At the r2SCAN level, TaSiC2 (P-4m2) shows a volume of 12.2 Å³/atom. At the PBE+D3(BJ) level, an ultrathin sheet of GaInSeTe (No. 156) (3 layers thick) shows a cleavage energy of 0.38 J/m2. According to at 0 K, r²SCAN, tetragonal AgGaS2 has a largest clamped Pockels coefficient r of 3.40 pm/V, a largest clamped n³r of 53.2 pm/V and a clamped n³r over the permittivity along the field in the best direction of 5.89 pm/V. According to PET-OMAD-S (machine-learned potential), AlB6Ti2 (No. 166) has a transverse speed of sound in a polycrystal of 7.048 km/s and an elastic Debye temperature of 1134 K. At the PET-OMat-S (machine-learned potential) level, rhombohedral Al4C3 (uniaxial [0001] strain of +0.75%) shows a volume of 11.7 Å³/atom. In experiments on unstrained Al4C3 (R-3m), the volume is 11.42 Å³/atom (diffraction). According to r²SCAN+rVV10, substitutional In on the Sn site (In_Sn) in Se3SnTh (No. 62) has a room-temperature width of the emission band of 0.36 eV and a defect's Huang-Rhys factor of 29.1. At the r²SCAN+rVV10, from the optical spectrum level, Hg2O (No. 164) shows a plasma energy of the free electrons of 3.91 eV. According to VASP (PBE+U), the Mg-As defect in Ga32In4N36 has a level above the valence edge of 0.8492 eV, a log10 of the hole capture coefficient of -8.97 cm³/s, a DLTS peak temperature of 429 K and a radiative electron capture coefficient of 0.410 10⁻¹³ cm³/s.